Calculated properties

| crystal | space group | case | theory | atomic volume [Å³ per atom] | experimental value |
|---|---|---|---|---|---|
| tetragonal Ni7 P2 Si1 Sn2 | I4/mmm | - | r2SCAN | 14.2 | - |
| Zr5FeAu2 | Pnma | - | r2SCAN | 20.2 | - |
| trigonal Hg1 Se1 Te1 Zn1 | P3m1 | - | HSE06 | 29.1 | - |
| Mg3InN | Pm-3m | - | r2SCAN | 16.6 | - |
| orthorhombic Co1 Ni1 O5 Sn1 | Pna21 | - | r2SCAN+U+rVV10 | 10.1 | - |
| tetragonal Hf1 Sb3 Sc2 | I4/mmm | - | r2SCAN+rVV10 | 24.7 | - |
| rhombohedral B1 La1 N2 | R-3m | -2.25% biaxial strain in the (10-10) plane | PBEsol | 16.0 | unstrained B1 La1 N2 (P-1): volume 12.64 Å³/atom (diffraction) |
| orthorhombic As2 Ga1 Ge1 Ru4 Sr2 | Amm2 | - | HSE06 | 19.1 | - |